Calculations on AuSn2Ti8 (C2/m) with r2SCAN yield a heat of formation of -0.3 eV per atom.
With PBEsol, we obtain for AlBa2NbO6 (Fm-3m) a heat of formation of -3.1 eV per atom.
Calculations on MgHf2Ti3N6 (C2/m) with r2SCAN yield a heat of formation of -1.8 eV per atom.
Calculations on C7Ti9 (P-31m) with r2SCAN yield a heat of formation of -1.0 eV per atom.
With vdW-DF-cx, we obtain for As3Te4 (R-3m) a heat of formation of 0.0 eV per atom.
Calculations on CaLaRh2 (Fm-3m) with r2SCAN yield a heat of formation of -0.5 eV per atom.
Calculations on GaN4Sn8 (I4/m) with MACE-MPA-0 (machine-learned potential) yield a heat of formation of 0.2 eV per atom.
Calculations on AuAgIn (P4/nmm) with PET-OMat-S (machine-learned potential) yield a heat of formation of -0.1 eV per atom.
Calculations on Ga5MgNi (P4/mmm) with r2SCAN yield a heat of formation of -0.2 eV per atom.
Calculations on Cu5InPbPt5 (Pmmm) ((1+1) SL) with MACE-MPA-0 (machine-learned potential) yield a heat of formation of -0.2 eV per atom.
With HSE06, we obtain for GaSb (P4_2/mnm) (remark: doubtful: it includes the strain energy of another functional's geometry) a heat of formation of -0.2 eV per atom. In experiments on GaSb (F-43m), the formation enthalpy is -41.9 kJ/mol.
With HSE06, we obtain for CaInZn2 (Fm-3m) (remark: doubtful: it includes the strain energy of another functional's geometry) a heat of formation of -0.2 eV per atom.
Calculations on Ca4Al2N (I41/amd) with r2SCAN yield a heat of formation of -0.6 eV per atom.
Calculations on C8H20I4N2Pb (P2_1/c) with r2SCAN+rVV10 yield a heat of formation of -0.2 eV per atom.
Calculations on CuPt2Ta (I4/mmm) with HSE06 yield a heat of formation of -0.7 eV per atom.
Calculations on F8OW2 (P1) with r2SCAN+U+rVV10 yield a heat of formation of -2.6 eV per atom.
With r2SCAN, we obtain for CeO6Te2 (P2_1/c) a heat of formation of -1.9 eV per atom.
With r2SCAN+rVV10, we obtain for PaS6Sr2Tl3 (C2/m) a heat of formation of -1.6 eV per atom.
With LDA, we obtain for InMgO6SiY (R3) a heat of formation of -3.0 eV per atom.
With r2SCAN, we obtain for LaBS3O12 (C2/c) a heat of formation of -2.0 eV per atom.
With r2SCAN, we obtain for TiPtAuAg (I-4m2) a heat of formation of -0.4 eV per atom.
With WC, we obtain for AsP7Sr5 (Cm) (remark: doubtful: it includes the strain energy of another functional's geometry) a heat of formation of -0.9 eV per atom.
With MACE-MPA-0 (machine-learned potential), we obtain for YNiAu (P21/c) a heat of formation of -0.6 eV per atom.
With rev-vdW-DF2, we obtain for Nb3S6Se2W (Imm2) a heat of formation of -1.0 eV per atom.
Calculations on AuCaRuSi2 (I-4m2) with HSE06 yield a heat of formation of -0.6 eV per atom.
With revTPSS, we obtain for Heusler Ni2NbGa (Fm-3m) a heat of formation of -0.4 eV per atom.
With r2SCAN, we obtain for TeO3 (Pnma) a heat of formation of -0.9 eV per atom. In experiments on TeO3 (R-3c), the formation enthalpy is -348 kJ/mol (298 K).
Calculations on Bi2CaOTi2 (P4/mmm) with r2SCAN yield a heat of formation of -1.3 eV per atom.
With rev-vdW-DF2, we obtain for Nb2Te (P4/nmm) a heat of formation of -0.3 eV per atom.
Calculations on C6Cr3Ti2W (C2/m) with r2SCAN yield a heat of formation of -0.3 eV per atom.
Calculations on S4SiZn2 (I-4) with r2SCAN+rVV10 yield a heat of formation of -0.9 eV per atom.
With r2SCAN, we obtain for ordered Zr0.5Ti1.5Bi (C2/m) a heat of formation of -0.2 eV per atom.